NiAs-type NiTe: calculated and measured properties

### Cohesive energy
| source | value | notes |
|---|---|---|
| GGA-PBE | 3.76 eV/atom | calculated |
| r2SCAN+rVV10 | 3.88 eV/atom | calculated |
| r²SCAN | 3.61 eV/atom | calculated |
| the RPA on formation and cohesion (on r2SCAN's orbitals) | 3.42 eV/atom | calculated |
| measured | 660 kJ/mol, or 3.42 eV per atom | heats of formation |

### Bulk modulus
| source | value | notes |
|---|---|---|
| r²SCAN | 54 GPa | calculated |
| MACE-MPA-0 (machine-learned potential) | 92.98 GPa | calculated |
| GGA-PBE | 100.8 GPa | calculated |
| r2SCAN+rVV10 | 112 GPa | calculated |
| PET-OMat-S (machine-learned potential) | 92.87 GPa | calculated |
| GGA-PBEsol | 118.9 GPa | calculated |
| PET-OMAD-S (machine-learned potential) | 107.6 GPa | calculated |
| SevenNet-0 (machine-learned potential) | 111.3 GPa | calculated |
| measured | 103 GPa | - |

### Density
| source | value | notes |
|---|---|---|
| GGA-PBEsol | 8.742 g/cm³ | calculated |
| r²SCAN | 8.36 g/cm³ | calculated |
| r2SCAN+rVV10 | 8.59 g/cm³ | calculated |
| GGA-PBE | 8.32 g/cm³ | calculated |
| measured | 8.37 g/cm³ | NiAs type, X-ray density, X-ray powder diffraction |
| measured | 8.5 g/cm³ | NiAs type, X-ray density, X-ray powder diffraction |
| measured | 8.08 g/cm³ | NiAs type, powder, pycnometry |
| measured | 8.47 g/cm³ | imgreite, calculated from X-ray cell |

### Lattice constant a
| source | value | notes |
|---|---|---|
| GGA-PBE | 4.028 Å | calculated |
| r²SCAN | 3.99 Å | calculated |
| GGA-PBEsol | 3.972 Å | calculated |
| measured | 3.965 Å | NiAs type, X-ray powder diffraction |
| measured | 3.964 Å | NiAs type, X-ray powder diffraction |
| measured | 3.96 Å | NiAs type |
| measured | 3.98 Å | diffraction |

### Formation energy
| source | value | notes |
|---|---|---|
| MACE-MPA-0 (machine-learned potential) | -0.204 eV/atom | calculated |
| r²SCAN | -0.151 eV/atom | calculated |
| PET-OMat-S (machine-learned potential) | -0.189 eV/atom | calculated |
| SevenNet-l3i5 (machine-learned potential) | -0.214 eV/atom | calculated |
| LDA | -0.072 eV/atom | calculated |
| optB88-vdW | -0.166 eV/atom | calculated |
| SevenNet-0 (machine-learned potential) | -0.199 eV/atom | calculated |
| rSCAN | -0.161 eV/atom | calculated |
| GGA-PBEsol | -0.223 eV/atom | calculated |
| GGA-PBE | -0.189 eV/atom | calculated |
| r2SCAN+rVV10 | -0.173 eV/atom | calculated |
| the RPA on formation and cohesion (on r2SCAN's orbitals) | -0.19 eV/atom | calculated |
| measured | -8.52 kcal/mol, or -0.185 eV/atom | formation enthalpy, NiAs type, 298 K |

### Volume
| source | value | notes |
|---|---|---|
| PET-OMat-S (machine-learned potential) | 18.41 Å³/atom | calculated |
| SevenNet-0 (machine-learned potential) | 18.48 Å³/atom | calculated |
| MACE-MPA-0 (machine-learned potential) | 18.74 Å³/atom | calculated |
| GGA-PBE | 18.6 Å³/atom | calculated |
| RPBE | 18.94 Å³/atom | calculated |
| LDA | 17.53 Å³/atom | calculated |
| HISS | 17.69 Å³/atom | calculated |
| r²SCAN | 18.26 Å³/atom | calculated |
| optB88-vdW | 18.79 Å³/atom | calculated |
| HSE | 17.9 Å³/atom | calculated |
| GGA-PBEsol | 17.69 Å³/atom | calculated |
| LAK | 19.33 Å³/atom | calculated |
| WC | 18.23 Å³/atom | calculated |
| PET-OMAD-S (machine-learned potential) | 17.91 Å³/atom | calculated |
| measured | 18.15 Å³/atom | diffraction |

### Thermal expansion at 300 K
| source | value | notes |
|---|---|---|
| PET-OMAD-S (machine-learned potential) | 15.45 10⁻⁶/K | calculated |
| GGA-PBEsol | 13.96 10⁻⁶/K | calculated |
| measured | 15 10⁻⁶/K | 300 K |

### Entropy at 300 K
| source | value | notes |
|---|---|---|
| GGA-PBEsol | 77.3 J/(K mol NiTe) | calculated |
| PET-OMAD-S (machine-learned potential) | 78.38 J/(K mol NiTe) | calculated |
| measured | 80.1 J/(mol K) | standard entropy, 298 K |
| measured | 19.13 cal/(mol K) | standard entropy, NiAs type, 298 K |

### Heat capacity at 300 K
| source | value | notes |
|---|---|---|
| PET-OMAD-S (machine-learned potential) | 49.76 J/(K mol NiTe) | calculated |
| GGA-PBEsol | 50.36 J/(K mol NiTe) | calculated |
| measured | 12.22 cal/(mol K) | heat capacity, 300 K |
| measured | 52.2 J/(mol K) | heat capacity, 288 to 373 K |
| measured | 12.5 cal/(mol K) | heat capacity, 298 K |

### Lattice constant c
| source | value | notes |
|---|---|---|
| GGA-PBEsol | 5.179 Å | calculated |
| r²SCAN | 5.295 Å | calculated |
| GGA-PBE | 5.289 Å | calculated |
| measured | 5.38 Å | NiAs type, X-ray diffraction |